DFT results

formula & space group & case & observed & theory & remark & result \\
\hline
BaAl2TeO6 & C2/c, #15 & at 300 K & - & r2SCAN meta-GGA & - & phonon frequency below which 50% of the heat is carried for a grain size of 100 nm 66 1/cm; phonon frequency below which 90% of the heat is carried for a grain size of 100 nm 319 1/cm \\
LaRhC2 & P41, #76 & conduction electrons & - & r2SCAN+SOC & The undoped crystal's own electrons and holes change the coefficient by 10 μV/K or more up to 10²⁰ per cm³ at 300 K, up to 10²¹ at 600 K and up to 10²¹ at 900 K, and the second set's often at heavier doping and lower temperature too. Those values, of which some even have their sign reversed, hang on the gap, and on giving electrons and holes the same relaxation time. r2SCAN can close a real gap. HSE06 gives these bands a gap of 0.19 eV & thermopower at 300 K for a doping level of 1e+18 cm⁻³ 33 μV/K; thermopower at 300 K for a doping level of 1e+19 cm⁻³ 20 μV/K; thermopower at 300 K for a doping level of 1e+20 cm⁻³ -79 μV/K; thermopower at 300 K for a doping level of 1e+21 cm⁻³ -75 μV/K \\
PdF2 & P21/c, #14 & no spin & PdF2 (P42/mnm): volume 13.64 Å³/atom (diffraction) & r2SCAN meta-GGA & - & average volume per atom 14.5 Å³ per atom \\
BiTeO4 & C2, #5 & O-site Cl, site 4c at 0.1 0.3 0.36, in the growth that favours it most & - & r2SCAN with HSE06 band edges & - & defect formation energy at the valence band maximum (q = +1) -0.22 eV; defect formation energy at the valence band maximum (q = 0) 2.73 eV; defect formation energy at the valence band maximum (q = -1) 4.76 eV \\
Ca4CuP3 & P63/mmc, #194 & - & - & r2SCAN meta-GGA & - & energy above hull (E_hull) 105 meV atom⁻¹; cohesive energy 3.90 eV atom⁻¹; density ρ 2.81 g cm⁻³ \\
C2H3CuO2 & P21/m & - & volume 9.88 Å³/atom (213 K, diffraction) & r2SCAN+rVV10 & - & average volume per atom 9.1 Å³ per atom \\
BaSrFeO4 & Cmcm & - & - & r2SCAN+U & - & bulk modulus K 111 GPa \\
Cu12Ga3Al & P4/mmm & - & - & r2SCAN meta-GGA & - & unscreened Drude plasma frequency ħω_p 8.51 eV; ħω of the lowest plasmon 16.50 eV; plasmonic figure of merit −ε′/ε″ at 633 nm 1.1; solar-weighted absorptance of an optically thick sample 21 %; daylight transmittance of a 10 nm film 34 %; hyperbolic bandwidth 0.00 eV \\
AgTaO3 & R-3, #148 & - & - & HSE06+BSE & - & Eb (lowest direct exciton) 0.578 eV; optical gap (lowest bright exciton) 3.409 eV; refractive index at λ = 589 nm from the Bethe–Salpeter equation 2.234 \\
triclinic CuWO4 (100) surface & - & terminated by a half layer of Cu, with 2 O, 2 O, W, W, 2 O, 2 O and 2 Cu beneath & - & r2SCAN meta-GGA & - & surface energy per unit area 0.75 J/m² \\
apatite-type Sr5V3O12F & - & Sr-site Gd, site 6h at 0.01 0.25 0.25 & - & r2SCAN with HSE06 band edges & further charges may be stable & zero-phonon line energy E_ZPL for capture of a hole by the defect with charge 0 4.58 eV; E_rel (h⁺ capture at q = 0) 0.57 eV; avg. phonon energy (h⁺ capture at q = 0) 81 meV; peak emission energy Eem for hole capture at charge 0 (if radiative) 4.00 eV \\
Na2GaVF8 & Cmmm, #65 & - & - & r2SCAN+SOC & - & mL(V) with spins along the a direction -0.046 Bohr magnetons; V orbital moment for magnetization along the c axis -0.032 Bohr magnetons \\